Simulation summary

| Compound | Space group | Theory | Result | lab value |
|---|---|---|---|---|
| monoclinic MgCo3P4O14 | P21/c, No. 14 | HSE06 hybrid DFT | calculated E_g^dir 4.36 eV | - |
| KTl2WCl8 | P2/m | HSE06 hybrid DFT | calculated E_g^dir 1.36 eV | - |
| triclinic C13H13ClN2O | P-1, No. 2 | HSE06 hybrid DFT | calculated E_g^dir 2.54 eV; calculated energy gap including spin-orbit interaction 2.45 eV | - |
| monoclinic TlPO3 | P21/c, No. 14 | HSE06 hybrid DFT | calculated E_g^dir 5.27 eV; calculated energy gap including spin-orbit interaction 4.87 eV; calculated lowest direct bandgap including spin-orbit interaction 5.09 eV | - |
| Rb2PdBr5 | P4/mmm | HSE06 hybrid DFT | calculated E_g^dir 0.32 eV | - |
| rhombohedral TaBiBa2O6 | R-3, No. 148 | GW (G0W0 from r2SCAN) | calculated E_g^dir 4.02 eV; quasiparticle renormalization factor Z at the VBM 0.78; Z factor at the conduction band edge 0.81; calculated energy gap including spin-orbit interaction 3.39 eV; calculated lowest direct bandgap including spin-orbit interaction 3.44 eV | TaBiBa2O6 (R-3): band gap = 3.2 eV (film, 40 nm, optical absorption) |
| triclinic Ti5Mn3Y3Ca5O24 | P1, No. 1 | HSE06 hybrid DFT | calculated E_g^dir 2.06 eV | - |
| monoclinic Cd2K2TeSe2 | C2/m, No. 12 | HSE06 hybrid DFT | calculated E_g^dir 1.14 eV; calculated energy gap including spin-orbit interaction 1.06 eV; calculated lowest direct bandgap including spin-orbit interaction 1.09 eV | - |
| triclinic Ti2KBr8 | P-1, No. 2 | HSE06 hybrid DFT | calculated E_g^dir 1.44 eV | - |
| tetragonal CaSr2BN3 | P4/mmm, No. 123 | HSE06 hybrid DFT | calculated E_g^dir 1.71 eV; calculated energy gap including spin-orbit interaction 1.68 eV | - |
| orthorhombic PbKIF2 | Cmcm, No. 63 | HSE06 hybrid DFT | calculated E_g^dir 4.37 eV; calculated energy gap including spin-orbit interaction 3.62 eV; calculated lowest direct bandgap including spin-orbit interaction 3.67 eV | - |
| hexagonal W15Te6Se10S14 | P-6, No. 174 | r2SCAN+rVV10 | calculated E_g^dir 0.64 eV; calculated energy gap including spin-orbit interaction 0.47 eV | - |
| orthorhombic NiGd2BaO5 | Immm, No. 71 | r2SCAN+U | calculated E_g^dir 2.85 eV; calculated energy gap including spin-orbit interaction 2.64 eV | - |
| rhombohedral In2ScNaBr6 | R3, No. 146 | HSE06 hybrid DFT | calculated E_g^dir 3.55 eV; calculated energy gap including spin-orbit interaction 3.52 eV | - |
| rhombohedral PbTl2P2O7 | R32, No. 155 | HSE06 hybrid DFT | calculated E_g^dir 4.62 eV; calculated energy gap including spin-orbit interaction 3.37 eV; calculated lowest direct bandgap including spin-orbit interaction 4.04 eV | - |
| tetragonal CsClO4 | I41/amd, No. 141 | HSE06 hybrid DFT | calculated E_g^dir 7.70 eV | - |